{"compound": "Mn2CoAl", "space_group": "F-43m", "system": "+0.5% uniaxial strain along [001]", "experiment": "unstrained Mn2CoAl (F-43m): saturation moment per atom 0.5 μB (polycrystal, 5 K, SQUID magnetometry)", "method": "GGA-PBEsol", "remark": "doubtful", "magnetic moment per atom [μB per atom]": 0.50}
{"compound": "trigonal LaC3O", "space_group": "P-3m1", "method": "r²SCAN+rVV10", "magnetic moment per atom [μB per atom]": 0.00}
{"compound": "cubic CrIr3", "space_group": "Pm-3m", "system": "+0.75% [111] uniaxial strain", "method": "r²SCAN", "magnetic moment per atom [μB per atom]": 0.33}
{"compound": "Fe2SiGe", "space_group": "P21", "experiment": "FeSi0.5Ge0.5 (alloy, cubic FeSi type, P213): saturation moment per atom 0.1 μB (polycrystal, 5 K, spontaneous moment, SQUID magnetometry)", "method": "HSE", "magnetic moment per atom [μB per atom]": 0.97}
{"compound": "YMnNi4", "space_group": "F-43m", "method": "r²SCAN", "magnetic moment per atom [μB per atom]": 0.94}
{"compound": "trigonal Zr4VFe6Al", "space_group": "P-3m1", "method": "GGA-PBEsol", "magnetic moment per atom [μB per atom]": 0.00}
{"compound": "BaMgAgAl2", "space_group": "Imm2", "method": "r²SCAN", "magnetic moment per atom [μB per atom]": 0.06}
{"compound": "cubic perovskite BaFeO3", "experiment": "saturation moment per atom 0.7 μB (cubic perovskite, powder, in a saturating field, magnetisation)", "method": "DFT-LDA", "magnetic moment per atom [μB per atom]": 0.69}
{"compound": "trigonal TiGeMoS4", "space_group": "P321", "method": "r²SCAN+rVV10", "magnetic moment per atom [μB per atom]": 0.00}
{"compound": "Y3MoN5", "space_group": "P63mc", "method": "r²SCAN", "magnetic moment per atom [μB per atom]": 0.00}
{"compound": "rhombohedral PbP2S6", "space_group": "R3", "method": "r²SCAN+rVV10", "magnetic moment per atom [μB per atom]": 0.00}
{"compound": "monoclinic Ag2HgGeSe3S", "space_group": "Cm", "method": "r²SCAN+rVV10", "magnetic moment per atom [μB per atom]": 0.00}
{"compound": "tetragonal Sc2Mo7Ni", "space_group": "P4/mmm", "method": "r²SCAN", "magnetic moment per atom [μB per atom]": 0.00}
{"compound": "rhombohedral Ca3Y", "space_group": "R-3m", "method": "r²SCAN", "magnetic moment per atom [μB per atom]": 0.00}
{"compound": "Zr2TiAgO", "space_group": "P4/mmm", "method": "r²SCAN", "magnetic moment per atom [μB per atom]": 0.00}
{"compound": "AcScIrO6", "space_group": "P312", "method": "r²SCAN", "magnetic moment per atom [μB per atom]": 0.00}
{"compound": "monoclinic Sr5NpN5", "space_group": "C2", "method": "r²SCAN", "magnetic moment per atom [μB per atom]": 0.00}
{"compound": "trigonal MnIr3Al2", "space_group": "P-3m1", "system": "magnetic moments in a 90° spiral", "method": "DFT-LDA", "magnetic moment per atom [μB per atom]": 0.00}
{"compound": "orthorhombic ZnTi2GeS6", "space_group": "Pnma", "method": "r²SCAN+rVV10", "magnetic moment per atom [μB per atom]": 0.00}
{"compound": "orthorhombic ordered CrSBr0.5Cl0.5", "space_group": "Pmm2", "method": "r²SCAN+rVV10", "magnetic moment per atom [μB per atom]": 1.00}
{"compound": "tetragonal VZnSe2", "space_group": "P-4m2", "system": "using the VMnSe2 cell parameters", "method": "MS-B86bl", "magnetic moment per atom [μB per atom]": 0.00}
{"compound": "orthorhombic YNiZn", "space_group": "Pnma", "method": "r²SCAN", "magnetic moment per atom [μB per atom]": 0.00}
{"compound": "trigonal LiCdZnTe3", "space_group": "P-3m1", "method": "r²SCAN+rVV10", "magnetic moment per atom [μB per atom]": 0.00}
{"compound": "Co3Ir3Al5Ge", "space_group": "Cmm2", "method": "OFR2", "magnetic moment per atom [μB per atom]": 0.15}
{"compound": "orthorhombic CoB", "space_group": "Pnma", "method": "GGA-PBEsol", "magnetic moment per atom [μB per atom]": 0.00}
{"compound": "monoclinic Ti2ZrMoS8", "space_group": "P2/m", "system": "-0.75% [100] uniaxial strain", "method": "rVV10", "magnetic moment per atom [μB per atom]": 0.06}
{"compound": "tetragonal HoCrO4", "space_group": "I4_1/amd", "method": "r²SCAN+U", "remark": "4f moments left out", "magnetic moment per atom [μB per atom]": 0.17}
{"compound": "cubic NiMn2S4", "space_group": "Fd-3m", "method": "r²SCAN", "magnetic moment per atom [μB per atom]": 0.86}
{"compound": "rhombohedral Ag2Cr3SbS8", "space_group": "R-3m", "method": "r²SCAN", "magnetic moment per atom [μB per atom]": 0.00}
{"compound": "cubic La3FeSb", "space_group": "Pm-3m", "method": "r²SCAN+rVV10", "magnetic moment per atom [μB per atom]": 0.00}
{"compound": "Y4Pd", "space_group": "I-42d", "method": "r²SCAN", "magnetic moment per atom [μB per atom]": 0.39}
{"compound": "ZrVAs2", "space_group": "P63mc", "system": "on the lattice of ZrTiAs2", "method": "r²SCAN+D3(BJ)", "magnetic moment per atom [μB per atom]": 0.52}